{"compound": "Pnma Sr2Sn(001) on I-42d AgAlS2(110)", "method": "r2SCAN+rVV10 with HSE06 band edges", "VBO (Sr2Sn − AgAlS2) [eV]": 2.68, "CBO (Sr2Sn − AgAlS2) [eV]": 0.01}
{"compound": "Ba2SrTe3", "space_group": "Immm, No. 71", "method": "r2SCAN+rVV10 and r2SCAN", "Frohlich coupling strength for holes": 1.97, "hole polaron binding energy [meV]": 37, "effective mass of the hole polaron [m₀]": 0.89, "mean longitudinal optical phonon energy [meV]": 18}
{"compound": "YbSc2S4", "space_group": "Pnma", "system": "(101) surface", "method": "r²SCAN", "WF [eV]": 4.1}
{"compound": "NaAc2MnO6", "space_group": "P21/c, No. 14", "method": "r2SCAN+U", "bare plasma frequency ωpl [eV]": 0.68, "root mean square (RMS) electron velocity on the Fermi surface [×10⁵ m/s]": 0.62, "ρ·λ [×10⁻¹⁶ Ω m²]": 71.9, "lowest free-carrier plasma energy [eV]": 0.61, "maximum Drude plasma frequency [eV]": 0.77, "ρ0λ along the best axis [×10⁻¹⁶ Ω m²]": 60.5}
{"compound": "Li4Ca(BO3)2", "space_group": "Pnnm, No. 58", "system": "Ca-on-Li antisite, Wyckoff site 4g, x = 0.17, y = 0.45, z = 0", "method": "DD-RSH-CAM", "(0/+) charge transition level above the VBM [eV]": 7.76, "(0/+) charge transition level below the CBM [eV]": 1.51, "(−/0) charge transition level above the VBM [eV]": 7.89, "(−/0) charge transition level below the CBM [eV]": 1.38}
{"compound": "BaScSb", "space_group": "P4/nmm, No. 129", "method": "r2SCAN+rVV10", "absolute local spin moment on Ba including SOC [Bohr magnetons]": 0.21, "absolute local spin moment on Sc including SOC [Bohr magnetons]": 0.78, "net spin magnetisation including spin-orbit coupling [μB per formula unit]": 1.95}
{"compound": "Ca2(CN2)F2", "space_group": "P-3m1, No. 164", "system": "at a temperature of 300 K", "method": "r²SCAN", "ω at 50% κph accumulation [cm⁻¹]": 115, "ω at 90% κph accumulation [cm⁻¹]": 237}
{"compound": "Au2WS4", "space_group": "I-42m, No. 121", "method": "r2SCAN+rVV10", "formation energy per atom [eV per atom]": -0.3}
{"compound": "SrAg3As2", "space_group": "C2/m, No. 12", "method": "r2SCAN+rVV10", "formation energy per atom [eV per atom]": -0.4}
{"compound": "Zr4RuRh", "space_group": "P4/mmm", "method": "PBEsol", "bulk modulus B0 [GPa]": 148}
{"compound": "Sc5Sn2As", "space_group": "I4/mcm", "method": "r²SCAN", "avg. Bader vol. (Sc) [Å^3]": 14.5, "avg. Bader vol. (Sn) [Å^3]": 34.3, "avg. Bader vol. (As) [Å^3]": 35.0}
{"compound": "In2AlN2As", "space_group": "P3m1", "method": "HISS", "computed E_gap [eV]": 0.0}
{"compound": "hcp Al", "method": "MACE-MPA-0 (machine-learned potential)", "volume [Å³ per atom]": 16, "measured": "Al (Fm-3m): volume 16.60 Å³/atom (diffraction)"}
{"compound": "C13H14BrNO", "space_group": "P21, No. 4", "method": "HSE06", "computed Eg^dir [eV]": 4.33, "computed band gap in the presence of spin-orbit coupling [eV]": 4.33}
{"compound": "InAl3PSb3", "space_group": "R3m", "method": "PET-OMAD-S+D3(BJ) (machine-learned potential)", "volume [Å³ per atom]": 27}
{"compound": "Ga2Al7As9", "space_group": "P63cm, No. 185", "method": "r2SCAN+rVV10", "shear modulus G [GPa]": 45, "Young's modulus E [GPa]": 112}
{"compound": "rock-salt HfN", "space_group": "Fm-3m, No. 225", "system": "S in dilute solid solution", "method": "r²SCAN", "remark": "it replaces N", "solution energy E_sol at solute saturation [eV]": 2.66, "relaxation volume ΔV_rel [Å³ per solute atom]": 10.8}
{"compound": "In6SnBi", "space_group": "P4/mmm, No. 123", "method": "r²SCAN", "reflectance at 450 nm [%]": 84, "reflectance at 550 nm [%]": 85, "reflectance at 633 nm [%]": 84, "reflectance at 650 nm [%]": 84}
{"compound": "Rh0.083Sb1.917Se3", "space_group": "Pnma, No. 62", "system": "disordered solid solution", "method": "r2SCAN+rVV10", "formation energy per atom [eV per atom]": -0.3}
{"compound": "marcasite-type OsN2", "method": "HSEsol", "volume [Å³ per atom]": 9}
{"compound": "GdCuO3", "space_group": "R-3c, No. 167", "method": "r2SCAN+U", "saturation magnetic polarisation Js [T]": 0.00, "magnetic energy difference ΔE = E_other − EFM (lowest-energy other order) [meV per magnetic atom]": -114}
{"compound": "AcZn2PN4", "space_group": "I-42m, No. 121", "system": "biaxially strained by +2.25% in the (100) plane, cell otherwise fixed", "method": "PET-MAD-S 1.6+D3(BJ) (machine-learned potential)", "E(ε) − E(0) [meV atom⁻¹]": 13.25, "average in-plane normal stress (+ tensile, − compressive) [GPa]": 7.288}
{"compound": "Au", "system": "In–vacancy pair moving on the Au sublattice", "method": "r²SCAN", "3D migration barrier [eV]": 0.50, "energy at the top of the highest solute-atom jump [eV]": 0.34, "diffusion activation energy Q [eV]": 0.80, "E_f^vac [eV]": 0.46, "vacancy–solute binding energy (positive values indicate attraction) [eV]": 0.16, "measured": "Au (phase not stated): activation energy of diffusion 1.593 eV (polycrystal, for In, 973 to 1273 K, EMPA)"}
{"compound": "O-Ge glass (33.3 at.% Ge, balance O)", "system": "interstitial Li atom", "method": "HSE06", "remark": "this method missed its lab check; a learned potential made the glass", "σ[ε_vert(0→+1) − E_VBM] over sites [eV]": 0.38}